{"formula": "Sc4TiIr5 intermetallic", "sg": "P4/mmm", "case": "(110)-oriented surface, 4.4 Å thin film", "xc": "r²SCAN", "mean distance to the nearest neighbour [Å]": 2.648, "distance between the film's outermost nuclei [Å]": 2.372, "shortest distance between two atoms [Å]": 2.507}
{"formula": "CaFe2(P2O7)2 (112)", "sg": "P-1", "case": "terminated by O over O and O", "xc": "r2SCAN+U", "filled surface states above valence top [eV]": 1.15, "empty surface states below conduction bottom [eV]": 0.28, "tensile surface stress averaged over directions [N/m]": 1.8}
{"formula": "Y4Ru3Rh intermetallic", "sg": "Pmmm", "case": "99Ru nuclear gamma resonance (NGR) spectrum", "xc": "r²SCAN", "mean isomer shift against Ru metal [mm/s]": -0.21}
{"formula": "SrNb8O14", "sg": "Pbam", "case": "electrons", "xc": "r2SCAN + SOC", "remark": "The undoped crystal's own electrons and holes change the coefficient by 10 μV/K or more up to 10¹⁹ per cm³ at 600 K and up to 10²⁰ at 900 K, and the second set's often at heavier doping and lower temperature too. Those values hang on the gap, and on giving electrons and holes the same relaxation time. r2SCAN usually makes a gap too narrow. HSE06 gives these bands a gap of 0.92 eV", "Seebeck coefficient at 600 K (doping 1e+18 per cm³) [μV/K]": -270, "Seebeck coefficient at 600 K (doping 1e+19 per cm³) [μV/K]": -320, "Seebeck coefficient at 600 K (doping 1e+20 per cm³) [μV/K]": -267, "Seebeck coefficient at 600 K (doping 1e+21 per cm³) [μV/K]": -84}
{"formula": "tetragonal CsPb2Cl5", "xc": "HSE06", "calculated least direct gap [eV]": 4.95, "calculated band gap with spin-orbit coupling [eV]": 4.04, "calculated least direct gap with spin-orbit coupling [eV]": 4.23, "measured": "optical gap 4.46 eV (powder, diffuse reflectance onset)"}
{"formula": "La(BH4)3", "sg": "Fm-3c", "xc": "r²SCAN", "energy above hull [meV/atom]": 0.0, "cohesive energy [eV/atom]": 3.50, "density [g/cm³]": 1.53}
{"formula": "AlSnSe2", "sg": "I4/mcm", "case": "holes", "xc": "HSE06 + SOC", "Seebeck coefficient at 600 K (doping 1e+18 per cm³) [μV/K]": -4, "Seebeck coefficient at 600 K (doping 1e+19 per cm³) [μV/K]": -4, "Seebeck coefficient at 600 K (doping 1e+20 per cm³) [μV/K]": -4, "Seebeck coefficient at 600 K (doping 1e+21 per cm³) [μV/K]": -6}
{"formula": "RbIn2ClBr2", "sg": "I4/mmm", "xc": "PET-MAD-S 1.6 (machine-learned potential)", "formation energy [eV per atom]": -1.27}
{"formula": "La8AsP3Se4", "sg": "R-3m", "xc": "r2SCAN+rVV10", "elastic constant (C11) [GPa]": 131, "elastic constant (C12) [GPa]": 40.2, "elastic constant (C13) [GPa]": 57.4, "elastic constant (C33) [GPa]": 110, "elastic constant (C44) [GPa]": 61.1, "elastic constant (C14) [GPa]": -23.8}
{"formula": "RbH2Cl", "sg": "Pmmn", "xc": "r2SCAN+rVV10", "electron mass (along c) [m_e]": 0.69, "electron mass (along b) [m_e]": 0.88, "electron mass (along a) [m_e]": 1.1}
{"formula": "Sr5Ge2Te2", "sg": "Cmce", "xc": "r2SCAN+rVV10", "energy above hull [meV/atom]": 0.0, "cohesive energy [eV/atom]": 3.85, "density [g/cm³]": 4.74, "formation energy with spin-orbit coupling [eV/atom]": -1.312}
{"formula": "CrFe2Ni intermetallic", "sg": "I4/mmm", "xc": "r²SCAN", "site moments (Cr) [μB]": -2.79, "site moments (Fe) [μB]": 2.74, "site moments (Ni) [μB]": 0.35}